Computed values

According to DFT (r2SCAN), OI-hafnia has a volume per atom of 11.1 Å³ per atom. Experiment gives it a volume of 11.04 Å³/atom (diffraction).